[measured] LuN (Fm-3m, Z = 4, 295 K, powder X-ray diffraction): cell volume = 108.2 Å³
[measured] YbAl3Pd2 (P6/mmm, Z = 3, 300 K, diffraction): cell volume = 314.4 Å³
[measured] MgTm (CsCl type, Pm-3m, 2 atoms per cell, 298 K): cell volume = 52.48 Å³
[measured] CoTe2 (P-3m1, 3 atoms per cell, powder X-ray diffraction): cell volume = 67.42 Å³
[measured] LaRu2As2 (I4/mmm, Z = 2, polycrystal): cell volume = 185.3 Å³
[measured] MoC4O4F6 (P-1, 30 atoms per cell, 173 K, diffraction): cell volume = 403.1 Å³
[measured] Li2BPd3 (P4332, Z = 4, diffraction): cell volume = 308 Å³
[measured] CaNi2As2 (collapsed-tetragonal ThCr2Si2-type, I4/mmm, 10 atoms per cell, single crystal, 300 K, single-crystal XRD): cell volume = 163.1 Å³
[measured] H16PtC6I2N2 (C2/c, 108 atoms per cell, 100 K, diffraction): cell volume = 1163 Å³
[measured] BaS (Fm-3m, Z = 4): cell volume = 260.2 Å³
[measured] LaCu2Sn2 (CaBe2Ge2 type, P4/nmm, 10 atoms per cell): cell volume = 211.7 Å³
[measured] Mn2Mo3O8 (P63mc, 26 atoms per cell, single crystal, single-crystal X-ray diffraction): cell volume = 298.4 Å³